formula & space group & system & lab value & method & remark & result \\
\hline
MoPt2-type WPt$_2$ & - & - & - & LDA & - & D(E) averaged from about 0.4 eV below to about 0.4 eV above E$_F$ 0.528 states/eV per atom \\
NiNb2S4Se2 & C2/m & - & - & rVV10 & without LO-TO splitting & highest-frequency Γ mode without LO–TO splitting 369 cm^-1 \\
TaSi$_2$(0001) on a VN(100) substrate & - & - & - & r2SCAN+rVV10 & - & ideal work of separation (W$_{sep}$) 2.42 J/m^2; minimum interfacial distance 2.14 Å; Φ(TaSi$_2$) − Φ(VN) 0.62 eV \\
Sr$_2$GeSi$_2$ & C2/m & - & - & r2SCAN & - & ⟨ε$_2$^inter⟩ (800–2500 nm) 19 \\
Zr3Nb2Ge3 & P63/mcm & - & - & a learned potential, on slabs that it relaxed and DFT didn't & - & average surface energy of the equilibrium crystal shape from slabs relaxed with a machine-learned potential rather than DFT 2.28 J/m^2; Wulff area fraction of the main facet family from slabs relaxed with a machine-learning potential but not with DFT 38 %; flatness of the equilibrium crystal shape from slabs relaxed with a machine-learning potential rather than DFT 1.03; equilibrium morphology elongation (slabs optimised with an ML potential, not with DFT) 1; sphericity of the equilibrium crystal shape from slabs relaxed with a machine-learning potential rather than DFT 0.96 \\
MoOBr$_2$ & C2/m & at 6 GPa & - & PBEsol+DMFT & - & largest long-lived d-shell local moment in the paramagnetic state 0.211 μB; largest instantaneous d-shell magnetic moment 1.712 μB; quasiparticle mass renormalization 1.238 \\
LaCoGa3 & I4mm & - & - & r2SCAN & - & compression modulus 85 GPa \\
zircon-type HfSiO$_4$ & - & complex formed by B replacing Si and Si on the Hf site & - & PBE0 & - & metastable (+/0) charge transition level above the VBM 0.86 eV \\
C$_{24}$H$_{28}$I$_2$N$_4$Pd & P-1 & - & - & r2SCAN+rVV10 & - & main component V$_{zz}$ of the EFG tensor at I 56.5 ×10²¹ V/m²; EFG asymmetry parameter η at the I site 0.07; I NQCC (absolute value) 940 MHz; highest-frequency I NQR line 282 MHz \\
tin scandium selenide (Sn$_2$Sc$_2$Se$_5$) & P-3m1 & - & - & LDA & - & D(E) averaged from about 0.2 eV below to about 0.2 eV above E$_F$ 0.092 states/eV per atom \\
cesium thallium copper bromide (CsTl$_2$CuBr$_5$) & I422 & - & - & r2SCAN+U+rVV10 & - & magnetization M 0.0 Bohr magnetons per atom \\
calcium iridium gold germanide (Ca$_2$Ir$_3$AuGe$_4$) & P-4m2 & - & - & r2SCAN & - & Re ε$_r$ at 633 nm wavelength -10; dielectric loss factor ε″ at 633 nm wavelength 9.8 \\
zinc-blende SiGe & - & complex formed by As replacing Si and a vacant Ge site, an ordered alloy & - & HSE06 & As_Si–v_Ge(0) can rearrange into a lower defect; v_Ge(0) can rearrange into a lower defect & pairing energy (isolated defects minus complex) for E$_F$ at the VBM 0.77 eV; pairing energy (isolated defects minus complex) for neutral defects 1.87 eV \\
hafnium zirconium carbide (Hf$_2$ZrC$_2$) & R-3m & - & - & the Boltzmann equation for a metal (r2SCAN, scaled by Ziman's formula, with PBEsol's spin-orbit correction) & - & electrical resistivity due to phonon scattering at 77 K in the Ziman approximation, using r2SCAN with any correction for spin-orbit interaction 3.72 μΩ-cm \\
KZn4P3 & R-3m & neutral P vacancy, site 3b at 0 0 0.5, P-rich & - & r2SCAN & - & formation energy of the unrelaxed defect 2.74 eV \\
yttrium gallium arsenide (Y$_{10}$Ga$_3$As$_3$) & P-62m & - & - & r2SCAN & - & Bader partial charge averaged over Y sites 1.39 e; Bader partial charge averaged over Ga sites -2.34 e; Bader partial charge averaged over As sites -2.07 e \\
Sr$_2$B$_2$O$_5$(001) on a MgF$_2$(100) substrate & - & - & - & r2SCAN+rVV10 & - & ideal work of separation (W$_{sep}$) 0.816 J/m^2; minimum interfacial distance 2.00 Å; potential step due to the interface dipole -1.88 eV \\
Si$_{19}$Te$_8$ & R3c & - & - & r2SCAN & - & effective mass of conduction electrons within the a–b plane 0.26 m0; electron mass parallel to the c-axis 0.32 m0 \\
YPd$_5$Al intermetallic & P4/mmm & - & - & r2SCAN & - & bandwidth of hyperbolic dispersion 0.00 eV; ⟨ε$_2$^inter⟩ (800–2500 nm) 20 \\
La$_2$Cu$_3$InAl$_4$ intermetallic & P-4m2 & - & - & r2SCAN & - & N_5d(E$_F$) of La in states/(eV·La atom) 0.79; N_4f(E$_F$) of La in states/(eV·La atom) 0.066; N_3d(E$_F$) of Cu in states/(eV·Cu atom) 0.098; N_5s(E$_F$) of In in states/(eV·In atom) 0.018; N_5p(E$_F$) of In in states/(eV·In atom) 0.22; N_3p(E$_F$) of Al in states/(eV·Al atom) 0.32 \\
TmAu$_4$ intermetallic & I4/m & - & - & r2SCAN & 4f levels left out & computed energy gap including spin-orbit interaction 0.00 eV \\
magnesium mercury selenide (MgHgSe$_2$) & Pmn2$_1$ & - & - & r2SCAN+rVV10 & - & F$_{vib}$(50 K) 25 meV per atom; F$_{vib}$(100 K) 18 meV per atom; F$_{vib}$(200 K) -9 meV per atom; F$_{vib}$(298 K) -47 meV per atom; F$_{vib}$(600 K) -207 meV per atom; F$_{vib}$(1000 K) -478 meV per atom \\
C4F12P2 & P-1 & at 0.5 GPa & - & PET-MAD-S 1.6+D3(BJ) (machine-learned potential) & - & frequency of the lowest Γ-point optical mode (negative values denote imaginary frequencies) 25.47 cm^-1 \\
interface of Hg$_{0.5625}$Mg$_{0.4375}$Te with CdTe grown on CdTe(110) & - & - & - & HSE06 + SOC & - & E$_c$(CdTe) - E$_c$(Hg$_{0.5625}$Mg$_{0.4375}$Te) 0.296 eV; E$_v$(Hg$_{0.5625}$Mg$_{0.4375}$Te) - E$_v$(CdTe) 0.009 eV; computed bandgap of Hg$_{0.5625}$Mg$_{0.4375}$Te 0.961 eV; computed bandgap of CdTe 1.266 eV \\
Zr3GeO8 & I-42m & electrons & - & PBEsol on HSE06 bands + SOC & Along at least one direction, the mobility isn't converged; The power factor isn't converged with the carriers' mesh of wavevectors & conductivity effective mass along a at 300 K 1.1 m0; c-axis conductivity mass at 300 K 3.6 m0 \\
strontium hafnium titanium oxide (Sr$_2$HfTiO$_6$) & Fm-3m & - & - & r2SCAN & - & E$_{hull}$ 23 meV per atom; cohesion energy 6.70 eV atom⁻¹; crystal density 6.41 g/cc; spin-orbit-corrected formation energy per atom -3.529 eV atom⁻¹ \\
potassium lead oxide (K$_2$PbO$_2$) & P-1 & (01-1) surface plane, outermost layer 2 K, subsurface K$_2$PbO$_3$ & - & r2SCAN & - & surface energy γ 0.2 J/m^2 \\
defect chalcopyrite ZnGa$_2$Se$_4$ & I-4 & - & ZnGa2Se4 (defect stannite, I-42m): bulk modulus 47 GPa (powder, 300 K, high-pressure X-ray diffraction) & r2SCAN & - & compression modulus 44 GPa \\
indium aluminum phosphide (In$_4$AlP$_5$) & I-4m2 & - & Al0.2In0.8P (P63mc): band gap 1.8 eV (nanostructure, 300 K, broad cathodoluminescence peak assigned to the shell) & LDA & - & computed E$_g$ (direct) 1.087 eV \\
Ag3SnP7 & P21/m & neutral Ag vacancy, site 2e at 0.07 0.25 0.33, Ag-rich & - & r2SCAN & - & formation enthalpy 1.0 eV \\
melt-quenched amorphous Ge$_{30}$Se$_{36}$Te$_{34}$ & - & - & - & r2SCAN+rVV10 & a learned potential made the glass & mass per unit volume 4.770 g/cc; Young's modulus E 17.856 GPa; average number of nearest neighbors per atom 2.617; mean nearest-neighbour bond distance 2.511 Å; energy of formation ΔE$_f$ -0.074 eV atom⁻¹ \\
yttrium rhodium phosphide (YRhP) & P2$_1$3 & - & - & r2SCAN & - & color coordinate L* 75; CIELAB a* 1; CIE 1976 b* coordinate -3; colour coordinate C* (CIELAB) 3 \\